Calculated properties

amorphous Y0.9Ge0.1O1.55/SiGe3 gate stack | r²SCAN with hybrid band edges (remark: a learned potential made the glass; this method failed its lab check) | electron barrier 1.948 eV | hole barrier 2.901 eV
MnFe2Ga(010) slab (space group Immm), 10.0 Å film | r2SCAN meta-GGA | density of states within about 0.2 eV of the Fermi level 0.711 states/eV per atom | spin polarisation near the Fermi level -46.29 % | largest spin moment on one atom 4.086 μB
AuCu3-type YIn3 (space group Pm-3m) | r2SCAN meta-GGA | net moment 0.00 μB/atom
Co2GeO4 (space group R-3m) | r²SCAN+U | energy above hull 0.0 meV/atom | density 5.84 g/cm³
CdRhF6 (space group R-3), neutral O interstitial, 32-atom cell, from the pure elements | SevenNet-0 (machine-learned potential) | defect formation energy 1.66 eV
Eu2RhPdGa4 (space group Amm2) | r2SCAN meta-GGA | field gradient Vzz (Rh) 7.20 ×10²¹ V/m² | field gradient's asymmetry (Rh) 0.21 | field gradient Vzz (Pd) 6.80 ×10²¹ V/m² | field gradient's asymmetry (Pd) 0.46 | quadrupole coupling size (Pd) 108 MHz | highest NQR line (Pd) 31.3 MHz
defect chalcopyrite HgIn2Se4 | r²SCAN0 | calculated least direct gap 2.36 eV; vs measured: band gap 1.45 eV
3R-CuAlO2, -2% uniaxial strain along [0001] | DFT (PBEsol) (remark: doubtful) | hole mass (harmonic mean over directions) 2.824 m_e; vs measured: unstrained CuAlO2 (delafossite 3R, R-3m): hole mass 0.9 m_e (single crystal, in the basal plane, 300 K, ARPES)
MoNi2Ir (space group Pnma) | r2SCAN meta-GGA | unscreened plasma energy of free electrons 3.11 eV | least unscreened plasma energy over polarisations 2.52 eV | sunlight absorbed by an opaque piece 34 % | daylight through a 10 nm film 8 % | width of hyperbolic range 0.00 eV | mean interband ε2 from 800 to 2500 nm 62
As2Se2S (space group R-3m) | HSE06 + SOC | undoped Seebeck coefficient (600 K) -199 μV/K | undoped Seebeck coefficient (900 K) -116 μV/K
PtSi(101) deposited on MgTe(11-20) | r²SCAN+rVV10 | shortest distance across 2.61 Å | interface dipole 0.24 eV
TaNb2Se6 (space group C2/m) | HSE06 hybrid DFT | sizes of the largest moments within atomic spheres (Nb) 0.26 μB
TaTe2H (space group R3m) | PET-OMAD-S+D3(BJ) (machine-learned potential) | elastic constant C44 41.92 GPa | Poisson's ratio (Hill average) 0.193
Al3N2As (space group I-4m2), +1.5% biaxial strain in the (001) plane | DFT (PBEsol) | density of states within about 0.2 eV of the Fermi level 0.064 states/eV per atom | energy relative to the unstrained cell 1.024 meV/atom | mean in-plane stress, positive in tension 1.082 GPa
GaCr3TiSe8 (space group R3m) | r²SCAN shifted to the HSE06 gap | refractive index at 589 nm (across c) 4.16 | refractive index at 589 nm (along c) 3.58
MgCdZnS3 (space group R3m) | PET-OMAD-S (machine-learned potential) | lowest optical phonon at the zone centre (negative if imaginary) 44.17 cm⁻¹ | mean lattice thermal conductivity at 300 K 8.319 W/(m K) | lattice thermal conductivity across the c axis at 300 K 9.551 W/(m K) | lattice thermal conductivity along the c axis at 300 K 5.854 W/(m K) | mean lattice thermal conductivity at 300 K with a single isotope of each element 8.614 W/(m K)
Bi(0001) deposited on Bi2Te2Se(0001) | r²SCAN+rVV10 (remark: this method failed a lab check: work of separation) | work of separation 0.402 J/m²
CuAlSnS4 (space group I-4) | DFT (PBEsol) | energy of formation -0.63 eV/atom
Zr2InAl (space group P4/mmm), +0.5% biaxial strain in the (100) plane | HISS | lowest optical phonon at the zone centre (negative if imaginary) 103.0 cm⁻¹
MgScTa2N4 (space group P2/m) | r2SCAN meta-GGA | states at Fermi level with spin-orbit coupling 0.33 per eV per atom | cohesive energy with spin-orbit coupling 6.48 eV/atom
Pd7InSb2As2 (space group C2/m) | HSE06 hybrid DFT (remark: doubtful: it includes the strain energy of another functional's geometry) | energy of formation -0.53 eV/atom
RbAg2SbSe4 (space group I-42m) | r²SCAN+rVV10 shifted to the HSE06 gap | calculated onset above band gap 1.17 eV | onset of direct absorption at 10 per μm 2.10 eV | direct absorption at 589 nm 11 per μm | efficiency of an ideal solar cell 0.5 μm thick by direct absorption 6.9 %
Mg4TiRh5 (space group P4/mmm) | r2SCAN meta-GGA | interband ε2 (0.5 eV) 69 | interband ε2 (0.75 eV) 44 | interband ε2 (1 eV) 29 | interband ε2 (1.25 eV) 18 | interband ε2 (1.5 eV) 16 | interband ε2 (2 eV) 14
HfTiGaSi2 (space group Cm) | RPA@r²SCAN | energy of mixing from Hf2GaSi2 and Ti2GaSi2 in the Immm structure 8.110 meV/atom